Measured properties

composition	unit cell volume (measured) [Å³]
Tb2Ge2Ru (C2/m, 20 atoms per cell, diffraction)	412.3
Cs2AgScCl6 (elpasolite (cubic K2NaAlF6 type), Fm-3m, Z = 4, powder X-ray diffraction)	1142
SrPb (Cmcm, 8 atoms per cell, diffraction)	285.2
CH2O2N6 (Pna21, Z = 4, 173 K, diffraction)	482.6
Cr2NiO4 (Fd-3m, 56 atoms per cell, 302 K, diffraction)	573.7
SrMoO4 (I41/a, 24 atoms per cell, diffraction)	353
Yb2Te2S2O13 (P-1, Z = 2, 298 K, diffraction)	551.4
K3Bi (DO18, P63/mmc, 8 atoms per cell)	363.4
TlTe (I4/mcm, Z = 16, diffraction)	1036
Cu2CdGeSe4 (Pmn21, Z = 2, diffraction)	369.8
Sc (hcp, P63/mmc, 2 atoms per cell, 293 K)	49.9
Li (Fm-3m, 4 atoms per cell, 77 K, diffraction)	85.77